Simulation summary

r2SCAN shifted to the HSE06 gap predicts that RuTlF5 (C2/c, no. 15) has a calculated onset above band gap of 0.04 eV, an onset of direct absorption at 10 per μm of 3.42 eV, a direct absorption at 589 nm of 0.00 per μm and an efficiency of an ideal solar cell 0.5 μm thick by direct absorption of 9.8 %.
HSE06 hybrid DFT predicts that I-42d ZnGeAs2(110) on I-42d CdSnP2(110) (remark: not checked against measurements) has a valence offset (film less substrate) of 0.41 eV and a conduction offset (film less substrate) of 0.25 eV.
r2SCAN meta-GGA gives the BePtSc(011) surface (Cmcm, no. 63) a surface energy of 1.62 J/m2.
r2SCAN meta-GGA predicts that BiK3F6 (P21/c, no. 14) has a mean Bader charge (K) of 0.90 e, a mean Bader charge (Bi) of 2.21 e and a mean Bader charge (F) of -0.82 e.
r2SCAN meta-GGA gives Ta4TiBa3O15 (Pc, no. 7) a volume of 13.7 Å³/atom.
r2SCAN+rVV10 gives non-crystalline Al0.92Sc0.08Ox (remark: a learned potential made the glass; this method failed its lab check; its conductivities tend to be low) a Allen-Feldman thermal conductivity (600 K) of 1.86 W/(m K).
r2SCAN meta-GGA predicts that BaSn4(PO4)6 (R-3) has a mean Bader basin volume (Ba) of 23.7 Å³, a mean Bader basin volume (Sn) of 9.5 Å³, a mean Bader basin volume (P) of 2.7 Å³ and a mean Bader basin volume (O) of 15.8 Å³.
SevenNet-l3i5 (machine-learned potential) predicts that GaLaF6 (R-3, no. 148) (remark: doubtful) has a lowest optical phonon at the zone centre (negative if imaginary) of 20.52 cm⁻¹.
r2SCAN+rVV10 gives SrBa3S4 (Cmmm, no. 65) a bulk over shear modulus of 1.70, a longitudinal sound speed of 4.54 km/s, a transverse sound speed of 2.61 km/s, a mean sound speed of 2.89 km/s, a Debye temperature of 274 K and a minimum lattice thermal conductivity of 0.55 W/(m K).
r2SCAN meta-GGA gives Co2MnY2 (Immm, no. 71) a density of states within about 0.2 eV of the Fermi level of 0.781 states/eV per atom, a spin polarisation near the Fermi level of -14.97 % and a largest spin moment on one atom of 3.704 μB.
When FeO (Fm-3m) is measured, the bulk modulus is 146 GPa (298 K, isothermal, Birch-Murnaghan fit, static compression). r2SCAN+U gives iron monoxide (I41/acd, no. 142) a bulk modulus of 102 GPa.
HSE06 hybrid DFT predicts that GdKO2 (P63/mmc, no. 194) has a calculated band gap of 5.41 eV.
Measurements on CrF4 (amorphous) find a density of 2.89 g/cm³. r2SCAN+U+rVV10 gives chromium(IV) fluoride (C2/c, no. 15) an energy above hull of 0.0 meV/atom and a density of 3.64 g/cm³.
PET-OMat-S (machine-learned potential) gives Co3Cu (P63/mmc) (remark: without LO-TO splitting) a highest zone-center phonon frequency of 276 cm-1.
DFT (PBEsol) gives Ta(Y) in delafossite CuYO2 (R-3m, no. 166) (1 out of 7) (remark: doubtful) a net spin moment of the cell of 0.444 μB and a largest spin moment on one atom of 0.326 μB.
In the lab, AgGaO2 (Pna21) shows a volume of 13.59 Å³/atom (293 K, diffraction). vdW-DF-C09 predicts that α-AgGaO2 (R-3m) has a volume of 12.1 Å³/atom.
r2SCAN meta-GGA predicts that PdAsS (Pca21, no. 29) has a field gradient Vzz (As) of 13.7 ×10²¹ V/m², a field gradient's asymmetry (As) of 0.16, a quadrupole coupling size (As) of 103 MHz, a highest NQR line (As) of 51.9 MHz, a field gradient Vzz (S) of 7.37 ×10²¹ V/m² and a field gradient's asymmetry (S) of 0.23.
r2SCAN meta-GGA predicts that La8CoRu2 (C2/m) has an absorption of a small sphere in water (400 to 700 nm) of 17 μm²/μm³ and an absorption of a small sphere in water (700 to 1350 nm) of 4.6 μm²/μm³.
r2SCAN meta-GGA predicts that GaZnPt2Y (I-4m2, no. 119) has a width of hyperbolic range of 0.00 eV and a mean interband ε2 from 800 to 2500 nm of 39.
GW (G₀W₀@r2SCAN) gives PbLa2I2 (R-3m, no. 166) (biaxial ε∥ = +1%, (001) plane) a calculated smallest direct gap of 0.998 eV and a median energy of the optical transitions of 2.678 eV.
r2SCAN meta-GGA predicts that GaFe6 (C2/m, no. 12) has a largest atomic moment of 2.71 μB, a magnetisation of 2.13 T, a size of the spin polarisation at Fermi level of 32 % and a lead of parallel spins over the best other order of 108 meV per magnetic atom.
r2SCAN meta-GGA predicts that Ga2Ag7Mg3 (I4/mmm, no. 139) has an interband ε2 (0.5 eV) of 93, an interband ε2 (0.75 eV) of 43, an interband ε2 (1 eV) of 17, an interband ε2 (1.25 eV) of 15, an interband ε2 (1.5 eV) of 15 and an interband ε2 (2 eV) of 14.
DFT (PBEsol) gives Sr2Cu3Al (Cm) a density of states within about 0.2 eV of the Fermi level of 0.590 states/eV per atom, a shear modulus (Hill average) of 18.04 GPa, a Young's modulus (Hill average) of 48.02 GPa, a Drude plasma energy (mean over directions) of 3.151 eV, a resistivity times mean free path, ρλ (mean over directions) of 21.50 10⁻¹⁶ Ω m² and a Poisson's ratio (Hill average) of 0.331.
When FeB (Pnma) is measured, the Young's modulus is 343.23 GPa (293 K). r2SCAN meta-GGA gives B27 iron monoboride a shear modulus of 165 GPa and a Young's modulus of 402 GPa.
r2SCAN meta-GGA predicts that the Zr3MgN(100) surface (Pm-3m, no. 221) (top layer MgZr, then Zr2N) has a work function of 2.90 eV.
r2SCAN meta-GGA gives Ca2ZnAsP (Cmc21) (remark: signs depend on the cell's orientation) a piezoelectric stress coefficient (e15) of -0.08 C/m², a piezoelectric stress coefficient (e24) of -0.38 C/m², a piezoelectric stress coefficient (e31) of -0.04 C/m², a piezoelectric stress coefficient (e32) of -0.69 C/m² and a piezoelectric stress coefficient (e33) of 1.05 C/m².
r2SCAN meta-GGA predicts that TiNi6Zn5 (P2/m) has a reflectance (450 nm) of 54 %, a reflectance (550 nm) of 60 %, a reflectance (633 nm) of 61 % and a reflectance (650 nm) of 60 %.
r2SCAN meta-GGA gives Au14GaGe (Amm2) a nearest neighbours (Au–Ga) of 2.83 Å, a nearest neighbours (Au–Ge) of 2.84 Å and a nearest neighbours (Au–Au) of 2.88 Å.
r2SCAN+rVV10 predicts that AgMnSc2C (P4/mmm, no. 123) ([001] axis strained by +1.5%, remaining dimensions unchanged) has a net magnetic moment of 0.00 μB/atom.
r2SCAN meta-GGA gives SrGeO3 (C2/c) a hole mass (at 3° from [10−1]) of 1.9 m_e, a hole mass (along b) of 7.0 m_e and a hole mass (at 28° from the normal to the ab plane) of 19 m_e.
r2SCAN meta-GGA gives a random solid solution of Ir0.746Au0.254 (Fm-3m, no. 225) a formation energy of 0.27 eV/atom.
r2SCAN+rVV10 predicts that the BeCd3Se4(110) surface (P-43m, no. 215) has a surface energy of 0.49 J/m2.